V2W2Mo3 (C2/m), (010) surface, ending in V2W2Mo3 over V2W2Mo3 by r2SCAN -> specific surface energy 3.18 J/m2
Cu2 Mg1 S4 Si1 (I-42m), Al_Mg by r2SCAN with HSE06 band edges (remark: further charges may be stable) -> number of unpaired electrons (q = +1) 0.00, number of unpaired electrons (q = 0) 1
CoB (Cmcm) by optPBE-vdW -> volume per atom 7.9 A^3/atom [measured: CoB (Pnma): volume 7.86 Å³/atom (diffraction)]
Ca2 In2 O5 (Ima2) by r2SCAN -> Kurtz–Perry effective second-harmonic generation coefficient dKP 1.41 pm/V, largest second-harmonic generation d coefficient for all-parallel polarisations 2.27 pm/V, Miller δ 0.057 pm/V
Ga1 O2 Rb1 (I-42d) by r2SCAN -> energy above the ground-state hull 0.0 meV per atom, atomisation energy per atom 4.33 eV atom⁻¹, mass per unit volume 4.79 g/cc
Sr2AsH (P21/c) by r2SCAN+rVV10 -> calculated smallest direct gap 1.99 eV
As1 S4 Sc1 (I-4) by PBEsol -> enthalpy of formation -0.63 eV atom⁻¹
Ge3 Nb5 (Fmmm) by r2SCAN+SOC -> electronic density of states near the Fermi level (within about 0.4 eV) 0.405 states/eV per atom